{"formula": "Ge3B4O8Te4", "sg": "I-4", "xc": "PBE", "mean atomic volume [A^3/atom]": 32.3}
{"formula": "TmRbO2", "sg": "R-3m", "xc": "PBE", "mean atomic volume [A^3/atom]": 16.8, "observed": "volume 16.57 Å³/atom (diffraction)"}
{"formula": "Cl4O3", "sg": "P-1", "xc": "r²SCAN+D4", "mean atomic volume [A^3/atom]": 21.3}
{"formula": "PtLaH5", "sg": "Pmc21", "xc": "r²SCAN", "mean atomic volume [A^3/atom]": 10.5}